We ran r²SCAN+U ΔSCF, scaled to measurement on LiSr2Mg2ScN4 (P21) and found that its estimated E_abs (Ce³⁺, lowest 4f→5d) is 1.66 eV.
When AgNiPdO4 (Imma) is calculated with r²SCAN+U, the single-crystal elastic constant C44 is 50.4 GPa and the single-crystal elastic constant C66 is 16.8 GPa.
We ran r²SCAN on Mo3N2 (R-3c) and found that its reflectivity (450 nm) is 53 %, its reflectivity (550 nm) is 57 %, its reflectivity (633 nm) is 58 % and its reflectivity (650 nm) is 58 %.
When a (10-1)-oriented Ir3Si5 surface (P21/c) (terminated by 4 Si, with Ir beneath, from the bulk band edges) is calculated with r²SCAN, the surface electron affinity χ is 3.97 eV.
As measured, LiFeAs (P4/nmm) has a bulk modulus of 57.3 GPa (powder, X-ray diffraction in a helium-loaded diamond anvil cell). When LiFeAs (P4/nmm) is calculated with r²SCAN, the shear modulus is 36.0 GPa, the modulus of elasticity is 87.3 GPa, the transverse contraction ratio is 0.21, the D_calc is 4.84 g cm⁻³, the bulk modulus under hydrostatic loading is 50.9 GPa and the universal anisotropy index (5G_V/G_R + K_V/K_R − 6) is 0.27.
As measured, BaS3 (P-421m) has a density of 3.94 g/cm³. We ran r²SCAN+rVV10 on BaS3 (P-421m) and found that its D_calc is 3.95 g cm⁻³, its energy above the convex hull of competing phases is -53 meV/atom and its crystal binding energy relative to isolated atoms is 4.19 eV/atom.
We ran r²SCAN+rVV10 on Ca2IrAs (Cmcm) and found that its average volume per atom is 21.0 A^3/atom.
When ilmenite MgSnO3 is calculated with r²SCAN, the single-crystal elastic constant C11 is 307 GPa, the single-crystal elastic constant C12 is 129 GPa, the single-crystal elastic constant C13 is 84.8 GPa, the single-crystal elastic constant C33 is 247 GPa, the single-crystal elastic constant C44 is 76.4 GPa and the single-crystal elastic constant C14 is 10.6 GPa.